Calculated properties

Crystal & Symmetry & Method & Result & measured \\
\hline
WK$_2$Cl$_2$F$_4$ & #12 & HSE06 & sizes of the largest moments within atomic spheres (W) 0.88 μB & - \\
VTlRb$_2$I$_6$ & #148 & HSE06 & sizes of the largest moments within atomic spheres (V) 1.99 μB & - \\
RhAuSr$_2$O$_6$ & #12 & HSE06 & sizes of the largest moments within atomic spheres (Rh) 0.89 μB; sizes of the largest moments within atomic spheres (O) 0.39 μB & - \\
UTl$_3$Cl$_7$ & #1 & HSE06 & sizes of the largest moments within atomic spheres (U) 1.87 μB & - \\
V$_4$Ba$_{12}$O$_{19}$ & #12 & HSE06 & sizes of the largest moments within atomic spheres (V) 0.89 μB & - \\
TiSbS$_3$ & #62 & HSE06 & sizes of the largest moments within atomic spheres (Ti) 0.74 μB & - \\
Mo$_5$SnO$_8$ & #14 & HSE06 & sizes of the largest moments within atomic spheres (Mo) 1.03 μB & - \\
Ni(H$_2$PO$_4$)$_2$·2H$_2$O & #14 & HSE06 & sizes of the largest moments within atomic spheres (Ni) 1.76 μB & - \\
Ba2La3Cr3Ti2O15 & Cmmm & HSE06 & sizes of the largest moments within atomic spheres (Cr) 2.37 μB & - \\
MnK$_2$Br$_4$ & #11 & HSE06 & sizes of the largest moments within atomic spheres (Mn) 4.40 μB & - \\
GaFeMnO$_4$ & #74 & HSE06 & sizes of the largest moments within atomic spheres (Fe) 4.04 μB; sizes of the largest moments within atomic spheres (Mn) 4.01 μB; sizes of the largest moments within atomic spheres (O) 0.15 μB & - \\
FeCl2·2H2O & C2/m & HSE06 & sizes of the largest moments within atomic spheres (Fe) 3.44 μB & - \\
PuMnTlBr$_6$ & #163 & HSE06 & sizes of the largest moments within atomic spheres (Pu) 4.79 μB; sizes of the largest moments within atomic spheres (Mn) 4.56 μB & - \\
Mn5Ti(PO4)6 & P1 & HSE06 & sizes of the largest moments within atomic spheres (Mn) 4.25 μB & - \\
CrGdBr$_6$ & #5 & HSE06 & sizes of the largest moments within atomic spheres (Gd) 6.98 μB; sizes of the largest moments within atomic spheres (Cr) 2.93 μB & - \\
tetragonal MoNiSr$_2$O$_6$ & - & HSE06 & sizes of the largest moments within atomic spheres (Ni) 1.72 μB & ordered moment = 1.92 μB (for Ni, 2 K, neutron powder diffraction) \\